{"formula": "monoclinic TeO2", "sg": "P21/c", "xc": "PBEsol", "volume per atom [Å³/atom]": 15.3, "lab value": "TeO2 (P41212): volume 14.66 Å³/atom (diffraction)"}
{"formula": "BaAuSb", "sg": "P63/mmc", "xc": "HSE06 with spin-orbit coupling", "Weyl node separation (nodes closest to E_F, HSE06) [Å⁻¹]": 0.00, "log10 of the conduction electron concentration in cm⁻³ at 300 K (HSE06)": 19.0}
{"formula": "trigonal CrAlSi", "sg": "P3212", "case": "treated as non-magnetic", "xc": "r²SCAN", "E_f [eV per atom]": -0.14}
{"formula": "SbAs", "sg": "P63mc", "xc": "r2SCAN+rVV10", "theoretical energy gap [eV]": 0.79, "lab value": "SbAs (R3m): band gap 0 eV (metallic, no gap)"}
{"formula": "L12 LuAl3", "xc": "PBE", "volume per atom [Å³/atom]": 18.3}
{"formula": "SnO, doped with 10^16.3 cm⁻³ Na, grown at 400 °C with anion share 1", "xc": "VASP (PBEsol with hybrid band edges)", "log₁₀(p/cm⁻³)": 16.45, "dopant chemical potential relative to saturation [eV]": -0.270}
{"formula": "vacancy-ordered double perovskite Cs2SnCl6", "sg": "Fm-3m", "case": "at a pressure of 4.5 GPa", "xc": "PBEsol", "volume per atom [Å³/atom]": 25.2, "lab value": "Cs2SnCl6 (Fm-3m) at ambient pressure: volume 30.78 Å³/atom (diffraction)"}
{"formula": "trigonal BAlP2", "sg": "P3m1", "xc": "PBEsol", "density ρ [g/cm3]": 2.623, "average nearest-neighbor distance [Å]": 2.080, "cell parameter a [Å]": 3.488, "c lattice constant [Å]": 5.992, "⟨d_NN⟩ (B site, 4-fold coordination) [Å]": 2.072}
{"formula": "tetragonal LaIrPtSi2", "sg": "I4mm", "xc": "r²SCAN", "theoretical energy gap [eV]": 0.00}
{"formula": "tetragonal NaZnGe", "sg": "P4/nmm", "xc": "PET-OMat-S (machine-learned potential)", "c44 [GPa]": 19.76, "VRH Poisson's ratio": 0.253, "aggregate compressional wave velocity V_P [km/s]": 3.777, "transverse wave speed c_T in a polycrystalline solid [km/s]": 2.171, "θ_D from the mean sound velocity [K]": 259.7}
{"formula": "AlB2-type MoB2", "xc": "PET-OMAD-S (machine-learned potential)", "frequency of the lowest Γ-point optical mode (negative values denote imaginary frequencies) [1/cm]": 301.0}
{"formula": "hcp Cd", "case": "+3% shear, axes [0001] and [11-20]", "xc": "PET-OMat-S (machine-learned potential)", "E_strain [meV atom⁻¹]": 0.482, "shear stress component [GPa]": 0.198}
{"formula": "α-Si3N4", "case": "+2.4% strain along the [11-20] axis, no transverse cell relaxation", "xc": "PBE", "remark": "doubtful", "hole effective mass (harmonic mean over directions) [m0]": 1.395, "E_strain [meV atom⁻¹]": 6.661}
{"formula": "defect chalcopyrite CdGa2S4", "sg": "I-4", "case": "at 1.5 GPa", "xc": "HSE03", "theoretical energy gap [eV]": 3.25, "lab value": "CdGa2S4 (I-4) at ambient pressure: band gap 3.58 eV (reflection spectra)"}
{"formula": "rhombohedral CsTbS2", "sg": "R-3m", "xc": "HSE06", "remark": "4f levels left out", "theoretical E_g (direct) [eV]": 3.51}
{"formula": "hexagonal Fe4SiP", "sg": "P-6", "xc": "r²SCAN", "density ρ [g/cm3]": 6.95, "cohesive energy of the solid [eV per atom]": 4.71, "DOS at E_F [per eV per atom]": 0.51}
{"formula": "orthorhombic Ca4Cu3IrN4", "sg": "Cmmm", "xc": "PBEsol", "density ρ [g/cm3]": 5.45, "DOS at E_F [per eV per atom]": 0.22}
{"formula": "trigonal ZrSn2S3Se3", "sg": "P3m1", "xc": "rev-vdW-DF2", "remark": "doubtful: the gap is so narrow that the bands may be inverted", "hole effective mass (harmonic mean over directions) [m0]": 0.268}
{"formula": "CaMg2Pt2", "sg": "I4/mmm", "xc": "PBEsol", "electrical resistivity at 300 K [μΩ cm]": 8.3}
{"formula": "Ga3AsS3", "sg": "Cm", "xc": "r²SCAN", "net magnetization [μ_B/atom]": 0.00}
{"formula": "Dion–Jacobson RbBiNb2O7", "xc": "HSE06, of the electrons alone, at long wavelengths", "optical birefringence": 0.184, "n": 2.021}
{"formula": "triclinic K2SiTe4", "sg": "P-1", "xc": "r2SCAN+rVV10", "compression modulus [GPa]": 14}
{"formula": "MnF2", "sg": "P42/nmc", "xc": "r2SCAN+U", "density ρ [g/cm3]": 4.39, "energy relative to the most stable decomposition products [meV atom⁻¹]": 25, "lab value": "MnF2 (P42/mnm): density 3.98 g/cm³ (single crystal)"}
{"formula": "trigonal NaAgCl2", "sg": "P-3m1", "case": "-2.25% biaxial (0001) strain at constant perpendicular cell length", "xc": "HSE06@PBE", "theoretical energy gap [eV]": 3.15}